At the r2SCAN level, Ca$_3$Ga$_2$Al$_3$ (space group P6$_3$/mmc) (remark: metallic, and in good metals electrons carry most of the heat) shows a Pugh's ductility index (B/G) of 1.53, a speed of longitudinal sound waves of 5.61 km/s, a shear sound velocity of 3.32 km/s, an average sound velocity of 3.68 km/s, a Debye temperature θ$_D$ of 387 K and a minimum lattice thermal conductivity of 0.85 W m-1 K-1.

At the r2SCAN+rVV10 level, NH$_4$La(C$_2$O$_4$)(SO$_4$)·H$_2$O (space group P2$_1$/c) shows a Pugh's ductility index (B/G) of 2.89, a speed of longitudinal sound waves of 4.72 km/s, a shear sound velocity of 2.30 km/s, an average sound velocity of 2.58 km/s, a Debye temperature θ$_D$ of 355 K and a minimum lattice thermal conductivity of 1.1 W m-1 K-1.

According to r2SCAN, Zr$_2$FeAl$_3$ (space group P6$_3$/mmc) (remark: metallic, and in good metals electrons carry most of the heat) has a Pugh's ductility index (B/G) of 1.32, a speed of longitudinal sound waves of 6.83 km/s, a shear sound velocity of 4.19 km/s, an average sound velocity of 4.63 km/s, a Debye temperature θ$_D$ of 536 K and a minimum lattice thermal conductivity of 1.3 W m-1 K-1.

At the r2SCAN level, Ca$_2$RuO$_4$ (space group Pbca) shows a Pugh's ductility index (B/G) of 2.73, a speed of longitudinal sound waves of 6.71 km/s, a shear sound velocity of 3.33 km/s, an average sound velocity of 3.73 km/s, a Debye temperature θ$_D$ of 476 K and a minimum lattice thermal conductivity of 1.4 W m-1 K-1. As measured, Ca2RuO4 (Pbca) has a Debye temperature of 400 K (orthorhombic S-Pbca layered perovskite, single crystal, calorimetric, relaxation calorimetry).

According to r2SCAN, NbCoGe (space group F$\bar{4}$3m) has a Pugh's ductility index (B/G) of 1.80, a speed of longitudinal sound waves of 6.44 km/s, a shear sound velocity of 3.64 km/s, an average sound velocity of 4.05 km/s, a Debye temperature θ$_D$ of 486 K and a minimum lattice thermal conductivity of 1.2 W m-1 K-1.

At the r2SCAN level, LaCuAg (space group C2/m) (remark: metallic, and in good metals electrons carry most of the heat) shows a Pugh's ductility index (B/G) of 3.92, a speed of longitudinal sound waves of 3.41 km/s, a shear sound velocity of 1.49 km/s, an average sound velocity of 1.68 km/s, a Debye temperature θ$_D$ of 178 K and a minimum lattice thermal conductivity of 0.45 W m-1 K-1.

According to r2SCAN, AgPdIO$_6$ (space group P$\bar{3}$1c) has a Pugh's ductility index (B/G) of 2.82, a speed of longitudinal sound waves of 4.64 km/s, a shear sound velocity of 2.28 km/s, an average sound velocity of 2.56 km/s, a Debye temperature θ$_D$ of 324 K and a minimum lattice thermal conductivity of 0.93 W m-1 K-1.

At the r2SCAN+U level, FeSeO$_4$ (space group Cmcm) shows a Pugh's ductility index (B/G) of 1.85, a speed of longitudinal sound waves of 5.11 km/s, a shear sound velocity of 2.87 km/s, an average sound velocity of 3.19 km/s, a Debye temperature θ$_D$ of 408 K and a minimum lattice thermal conductivity of 1.1 W m-1 K-1.

At the r2SCAN level, PtGaS (space group P2$_1$) shows a Pugh's ductility index (B/G) of 1.93, a speed of longitudinal sound waves of 4.75 km/s, a shear sound velocity of 2.63 km/s, an average sound velocity of 2.93 km/s, a Debye temperature θ$_D$ of 337 K and a minimum lattice thermal conductivity of 0.83 W m-1 K-1.

According to r2SCAN, VPt2Zn (space group P4/mmm) (remark: metallic, and in good metals electrons carry most of the heat) has a Pugh's ductility index (B/G) of 2.03, a speed of longitudinal sound waves of 4.81 km/s, a shear sound velocity of 2.62 km/s, an average sound velocity of 2.92 km/s, a Debye temperature θ$_D$ of 359 K and a minimum lattice thermal conductivity of 0.95 W m-1 K-1.

According to r2SCAN, Cu$_3$POSe$_3$ (space group Cm) has a Pugh's ductility index (B/G) of 2.31, a speed of longitudinal sound waves of 3.96 km/s, a shear sound velocity of 2.08 km/s, an average sound velocity of 2.32 km/s, a Debye temperature θ$_D$ of 260 K and a minimum lattice thermal conductivity of 0.64 W m-1 K-1.

At the r2SCAN level, Ca$_3$CrN$_3$ (space group P6$_3$/m) (remark: metallic, and in good metals electrons carry most of the heat) shows a Pugh's ductility index (B/G) of 1.67, a speed of longitudinal sound waves of 6.63 km/s, a shear sound velocity of 3.83 km/s, an average sound velocity of 4.25 km/s, a Debye temperature θ$_D$ of 499 K and a minimum lattice thermal conductivity of 1.2 W m-1 K-1.

At the r2SCAN level, ScMoC$_2$ (space group R$\bar{3}$m) (remark: metallic, and in good metals electrons carry most of the heat) shows a Pugh's ductility index (B/G) of 1.40, a speed of longitudinal sound waves of 9.02 km/s, a shear sound velocity of 5.46 km/s, an average sound velocity of 6.03 km/s, a Debye temperature θ$_D$ of 805 K and a minimum lattice thermal conductivity of 2.2 W m-1 K-1.

According to r2SCAN+U, MnIn$_2$TeO$_8$ (space group Cmmm) has a Pugh's ductility index (B/G) of 2.19, a speed of longitudinal sound waves of 6.72 km/s, a shear sound velocity of 3.58 km/s, an average sound velocity of 4.00 km/s, a Debye temperature θ$_D$ of 524 K and a minimum lattice thermal conductivity of 1.5 W m-1 K-1.

According to r2SCAN, Y$_4$PtAsSe$_2$ (space group P2/m) (remark: metallic, and in good metals electrons carry most of the heat) has a Pugh's ductility index (B/G) of 1.96, a speed of longitudinal sound waves of 4.38 km/s, a shear sound velocity of 2.41 km/s, an average sound velocity of 2.69 km/s, a Debye temperature θ$_D$ of 275 K and a minimum lattice thermal conductivity of 0.61 W m-1 K-1.

According to r2SCAN, Zr2Al3Si2 (space group C2/m) (remark: metallic, and in good metals electrons carry most of the heat) has a Pugh's ductility index (B/G) of 1.69, a speed of longitudinal sound waves of 7.07 km/s, a shear sound velocity of 4.07 km/s, an average sound velocity of 4.52 km/s, a Debye temperature θ$_D$ of 526 K and a minimum lattice thermal conductivity of 1.3 W m-1 K-1.

At the r2SCAN+U level, Ca$_2$FeNb$_2$O$_8$ (space group C2/c) shows a Pugh's ductility index (B/G) of 2.65, a speed of longitudinal sound waves of 5.98 km/s, a shear sound velocity of 3.00 km/s, an average sound velocity of 3.36 km/s, a Debye temperature θ$_D$ of 432 K and a minimum lattice thermal conductivity of 1.2 W m-1 K-1.

According to r2SCAN, Ca$_2$ScSbO$_6$ (space group C2/m) has a Pugh's ductility index (B/G) of 1.85, a speed of longitudinal sound waves of 7.82 km/s, a shear sound velocity of 4.39 km/s, an average sound velocity of 4.88 km/s, a Debye temperature θ$_D$ of 630 K and a minimum lattice thermal conductivity of 1.7 W m-1 K-1.

At the r2SCAN level, Ca$_4$GeS$_5$ (space group I4) shows a Pugh's ductility index (B/G) of 1.56, a speed of longitudinal sound waves of 6.10 km/s, a shear sound velocity of 3.59 km/s, an average sound velocity of 3.98 km/s, a Debye temperature θ$_D$ of 418 K and a minimum lattice thermal conductivity of 0.92 W m-1 K-1.

According to r2SCAN+rVV10, C22H20Ag2F6N4O6S2 (space group P-1) has a Pugh's ductility index (B/G) of 2.44, a speed of longitudinal sound waves of 3.42 km/s, a shear sound velocity of 1.76 km/s, an average sound velocity of 1.97 km/s, a Debye temperature θ$_D$ of 272 K and a minimum lattice thermal conductivity of 0.83 W m-1 K-1.

At the r2SCAN level, VCr$_3$Mn$_2$ (space group Cm) (remark: metallic, and in good metals electrons carry most of the heat) shows a Pugh's ductility index (B/G) of 1.09, a speed of longitudinal sound waves of 5.35 km/s, a shear sound velocity of 3.43 km/s, an average sound velocity of 3.77 km/s, a Debye temperature θ$_D$ of 472 K and a minimum lattice thermal conductivity of 1.2 W m-1 K-1.

According to r2SCAN, La$_2$Co$_2$SnGeC (space group Cm) (remark: metallic, and in good metals electrons carry most of the heat) has a Pugh's ductility index (B/G) of 2.75, a speed of longitudinal sound waves of 4.17 km/s, a shear sound velocity of 2.06 km/s, an average sound velocity of 2.32 km/s, a Debye temperature θ$_D$ of 256 K and a minimum lattice thermal conductivity of 0.64 W m-1 K-1.

According to r2SCAN, Ta$_6$PtIn (space group Pm$\bar{3}$) (remark: metallic, and in good metals electrons carry most of the heat) has a Pugh's ductility index (B/G) of 2.38, a speed of longitudinal sound waves of 4.49 km/s, a shear sound velocity of 2.33 km/s, an average sound velocity of 2.60 km/s, a Debye temperature θ$_D$ of 297 K and a minimum lattice thermal conductivity of 0.74 W m-1 K-1.

According to r2SCAN, WO$_3$ (space group Pm$\bar{3}$m) has a Pugh's ductility index (B/G) of 1.86, a speed of longitudinal sound waves of 7.91 km/s, a shear sound velocity of 4.43 km/s, an average sound velocity of 4.93 km/s, a Debye temperature θ$_D$ of 614 K and a minimum lattice thermal conductivity of 1.6 W m-1 K-1. Measurements on WO3 (phase not stated) find a Debye temperature of 380 K (1 to 55 K, calorimetric, heat capacity).

According to r2SCAN, Sr$_2$Pt$_2$Sn$_3$ (space group C2/m) (remark: metallic, and in good metals electrons carry most of the heat) has a Pugh's ductility index (B/G) of 2.38, a speed of longitudinal sound waves of 3.39 km/s, a shear sound velocity of 1.76 km/s, an average sound velocity of 1.97 km/s, a Debye temperature θ$_D$ of 200 K and a minimum lattice thermal conductivity of 0.45 W m-1 K-1.

According to r2SCAN, KIrZnH$_6$ (space group P312) has a Pugh's ductility index (B/G) of 2.61, a speed of longitudinal sound waves of 3.63 km/s, a shear sound velocity of 1.83 km/s, an average sound velocity of 2.05 km/s, a Debye temperature θ$_D$ of 267 K and a minimum lattice thermal conductivity of 0.78 W m-1 K-1.

According to r2SCAN, SrLa$_2$Mg$_9$ (space group R$\bar{3}$m) (remark: metallic, and in good metals electrons carry most of the heat) has a Pugh's ductility index (B/G) of 1.83, a speed of longitudinal sound waves of 4.53 km/s, a shear sound velocity of 2.55 km/s, an average sound velocity of 2.83 km/s, a Debye temperature θ$_D$ of 277 K and a minimum lattice thermal conductivity of 0.58 W m-1 K-1.

At the r2SCAN+U level, Sr$_2$CoNbO$_6$ (space group Fm$\bar{3}$m) shows a Pugh's ductility index (B/G) of 1.61, a speed of longitudinal sound waves of 7.57 km/s, a shear sound velocity of 4.42 km/s, an average sound velocity of 4.90 km/s, a Debye temperature θ$_D$ of 642 K and a minimum lattice thermal conductivity of 1.8 W m-1 K-1.

According to r2SCAN+U, La$_2$MnFeO$_6$ (space group C2/m) has a Pugh's ductility index (B/G) of 2.31, a speed of longitudinal sound waves of 6.27 km/s, a shear sound velocity of 3.29 km/s, an average sound velocity of 3.68 km/s, a Debye temperature θ$_D$ of 475 K and a minimum lattice thermal conductivity of 1.3 W m-1 K-1.

At the r2SCAN+rVV10 level, 3R-Ta$_2$CS$_2$ (space group R$\bar{3}$m) (remark: metallic, and in good metals electrons carry most of the heat) shows a Pugh's ductility index (B/G) of 1.59, a speed of longitudinal sound waves of 3.94 km/s, a shear sound velocity of 2.30 km/s, an average sound velocity of 2.55 km/s, a Debye temperature θ$_D$ of 302 K and a minimum lattice thermal conductivity of 0.75 W m-1 K-1.

At the r2SCAN+rVV10 level, C$_{24}$H$_{27}$NO$_6$ (space group P1) shows a Pugh's ductility index (B/G) of 2.87, a speed of longitudinal sound waves of 3.74 km/s, a shear sound velocity of 1.82 km/s, an average sound velocity of 2.05 km/s, a Debye temperature θ$_D$ of 295 K and a minimum lattice thermal conductivity of 0.96 W m-1 K-1.

At the r2SCAN+rVV10 level, Sr4SnTe5 (space group I4) shows a Pugh's ductility index (B/G) of 1.63, a speed of longitudinal sound waves of 3.59 km/s, a shear sound velocity of 2.08 km/s, an average sound velocity of 2.31 km/s, a Debye temperature θ$_D$ of 208 K and a minimum lattice thermal conductivity of 0.39 W m-1 K-1.